DFT results

When a B-site vacancy neighboring Mg incorporated on the B sublattice (VB–MgB) in h-BN (P63/mmc, #194) is calculated with r²SCAN (remark: Mg_B–v_B(+1) can rearrange into a lower defect; Mg_B–v_B can rearrange into a lower defect; v_B can rearrange into a lower defect), the binding energy (positive if they attract) (Mg_B(+1) + v_B(0) → Mg_B–v_B(+1)) is 2.93 eV.

We ran PET-OMAD-S (machine-learned potential) on MgZnCd5Te7 (Cm, #8) (at 1 GPa) and found that its volume is 32 Å³ per atom.

We ran r²SCAN on Fe-Nb-Ta metallic glass (14 at.% Nb and 13 at.% Ta, balance Fe) (remark: a learned potential made the glass; some cells are partly ordered) and found that its harmonic heat capacity (500 K) is 0.313 J/(g K) and its harmonic heat capacity (600 K) is 0.316 J/(g K).

When MnFe4Pd2Ni (P4/mmm, #123) (under uniaxial strain of +2.4% in the [100] direction, other dimensions fixed) is calculated with TPSS, the density of states within about 0.2 eV of the Fermi level is 0.733 states/eV per atom, the spin polarisation near the Fermi level is -52.87 % and the largest spin moment on one atom is 3.314 μB.

When NiMn3O8 (R-3m) is calculated with r2SCAN+U, the distance to the next valence band of its spin is 0.00 eV.

We ran r2SCAN+rVV10 on BaGeS2 (P21/c, #14) (remark: without LO-TO splitting) and found that its highest zone-center phonon is 328 cm⁻¹.

We ran r2SCAN+rVV10 on Ba2ZnSbAs (P21/m, #11) (for T = 300 K) and found that its frequency below which heat is carried in 100 nm grains (50%) is 44 cm-1 and its frequency below which heat is carried in 100 nm grains (90%) is 95 cm-1.

When Ba2PdNiSb2 (P-6m2, #187) is calculated with r²SCAN, the elastic constant C13 is 30.21 GPa, the elastic constant C33 is 77.06 GPa, the elastic constant C44 is 25.02 GPa, the largest spin moment on one atom is 0.400 μB, the Poisson's ratio (Hill average) is 0.317 and the longitudinal speed of sound in a polycrystal is 3.642 km/s.

When Mg3Pd (Pnma) is calculated with r²SCAN, the interband ε2 (3 eV) is 3.6 and the interband ε2 (5 eV) is 2.6.

When Mn incorporated on the Mg sublattice (MnMg) in LiMg2InSe4 (Pmn21, #31) is calculated with r2SCAN+rVV10 with HSE06 band edges, the unpaired electrons (charge +1) is 4 and the unpaired electrons (charge 0) is 5.

We ran r2SCAN with HSE06 band edges on the V3Si/AlGaSb2(001) metal-semiconductor junction (remark: this method failed a lab check: a barrier's change between two contacts on one III–V crystal; this method failed a lab check: a barrier's change between two nitrides or other such compounds on Si or Ge) and found that its electron barrier is 0.51 eV and its hole barrier is 0.34 eV.

When In3AlP4 (R-3m, #166) is calculated with r²SCAN, the computed band gap is 0.0 eV. As measured, In3AlP4 (alloy, P63mc) has a band gap of 2.05 eV (nanostructure, 300 K, cathodoluminescence).